First ionization energy
- manganese: 7.43 eV
- beryllium: 9.32 eV
- tin: 7.34 eV
- Es: 6.37 eV